Calculated properties

With r²SCAN, we obtain for VAu in P4/nmm (at 16 GPa) a length of lattice vector a of 3.120 Å, a unit-cell parameter c of 5.906 Å, a ρ of 14.32 g/cc and a mean nearest-neighbor separation of 2.607 Å.
Measurements on TeO2 (P212121) find a = 4.343 Å (single crystal, 296 K, single-crystal X-ray diffraction, on the paper's own axes). Calculations on gamma-tellurium(IV) oxide in P212121, #19 with r²SCAN yield a length of lattice vector a of 4.433 Å, a length of lattice vector b of 4.883 Å and a unit-cell parameter c of 8.784 Å.
Calculations on Pd2TeSeS2 in P1, #1 ((001) plane strained biaxially by +0.5%) with r²SCAN yield a length of lattice vector a of 8.230 Å, a length of lattice vector b of 8.233 Å, a unit-cell parameter c of 9.990 Å, a ρ of 5.803 g/cc, a mean nearest-neighbor separation of 2.338 Å and a shortest bond length from Te to its first coordination sphere of 2.432 Å.
Calculations on a (11-20) film of SrLaZn2Si2 (thickness: approx. 8 Å, indexing: ordered cell) with PBEsol yield a length of lattice vector a of 7.292 Å, a length of lattice vector b of 8.761 Å, a mean nearest-neighbor separation of 2.622 Å and a height difference Δz between the highest and lowest atoms of 6.436 Å.
In experiments on PrNi5 (P6/mmm), a = 4.971, c = 3.972 Å (diffraction). Calculations on PrNi5 in P6/mmm, #191 with LAK yield a length of lattice vector a of 5.059 Å and a unit-cell parameter c of 3.999 Å.
With r²SCAN, we obtain for Mg(Ca) in Ca2PtAl3 in R-3m, #166 (with 25% magnesium) a length of lattice vector a of 5.463 Å, a unit-cell parameter c of 13.25 Å, an average distance from the impurity site to the 16 nearest atoms of 3.215 Å and a relative variation of the volume per atom of -3.402 %.
In the lab, SrGa2S4 (Fddd) shows a = 12.222, b = 20.501, c = 20.843 Å (orthorhombic layered, single crystal, 293 K, Fddd setting, single-crystal XRD, on the paper's own axes). Calculations on SrGa2S4 (strontium gallium sulfide) in Fddd, #70 with MS2 yield a length of lattice vector a of 12.253 Å, a length of lattice vector b of 20.536 Å and a unit-cell parameter c of 20.995 Å.
With HSE06, we obtain for BaSr2CrF8 in P-1 a length of lattice vector a of 4.238 Å, a length of lattice vector b of 5.831 Å, a unit-cell parameter c of 8.240 Å, a ρ of 4.247 g/cc, a mean nearest-neighbor separation of 2.251 Å and a shortest interatomic distance d_min of 1.968 Å.
With r²SCAN, we obtain for Re(Cu) in BaCu2O2 in I41/amd, #141 (1 in every 12 substituted) a length of lattice vector a of 5.760 Å, a unit-cell parameter c of 10.06 Å, an average distance from the impurity site to the 2 nearest atoms of 1.826 Å and a relative variation of the volume per atom of 1.362 %.
In the lab, Ca3Ti2O7 (Cmc21) shows a = 19.528 Å (single crystal, 300 K, synchrotron X-ray scattering, on the paper's own axes). In the lab, Ca3Ti2O7 (Cmc21) at ambient pressure shows a density of 3.75 g/cm³ (annealed at 1200 C). With r²SCAN, we obtain for Ca3Ti2O7 in Cmc21 (at 20 GPa) a length of lattice vector a of 18.97 Å, a length of lattice vector b of 5.231 Å, a unit-cell parameter c of 5.249 Å, a ρ of 4.183 g/cc, a mean nearest-neighbor separation of 1.977 Å and a shortest bond length from O to its first coordination sphere of 1.884 Å.
With r²SCAN, we obtain for MgPbSn2Te4 in P2/m, #10 a length of lattice vector a of 7.718 Å, a length of lattice vector b of 4.476 Å, a unit-cell parameter c of 7.772 Å, a ρ of 6.420 g/cc and a mean nearest-neighbor separation of 3.113 Å.
Experimentally, Ni2NbSn (Fm-3m) has a = 6.16 Å (experimental value quoted from Boff 1996). With r2SCANh, we obtain for Ni2NbSn in Fm-3m, #225 a length of lattice vector a of 6.130 Å.
In the lab, CdBr2 (C19, R-3m) shows a density of 5.192 g/cm³. With r2SCAN+rVV10, we obtain for CdBr2 (cadmium dibromide) in P3m1, #156 a length of lattice vector a of 3.980 Å, a unit-cell parameter c of 18.85 Å, a ρ of 5.244 g/cc and a mean nearest-neighbor separation of 2.781 Å.
Calculations on Zn(Ga) (site 1 of 4) in Ga4N2PAs in Pm, #6 (1 in every 16 substituted) with r²SCAN yield a length of lattice vector a of 5.964 Å, a length of lattice vector b of 3.512 Å, a unit-cell parameter c of 6.103 Å, a mean distance between the dopant and the closest atom of 1.971 Å and a relative variation of the volume per atom of -0.970 %.
Calculations on AgNi2VS4 in P-42m, #111 ([110] axis strained uniaxially by -1.2%) with r²SCAN yield a length of lattice vector a of 5.328 Å, a unit-cell parameter c of 5.817 Å, a ρ of 4.068 g/cc, a mean nearest-neighbor separation of 2.253 Å, a shortest bond length from Ni to its first coordination sphere of 2.222 Å and a longest Ni–X distance (X = first-shell neighbor) of 2.223 Å.
Calculations on Pd2NiSi4 in C2/m, #12 with r²SCAN yield a length of lattice vector a of 6.429 Å, a length of lattice vector b of 3.712 Å, a unit-cell parameter c of 8.937 Å, a ρ of 6.157 g/cc, a mean nearest-neighbor separation of 2.393 Å and a conventional-cell β of 103.9 °.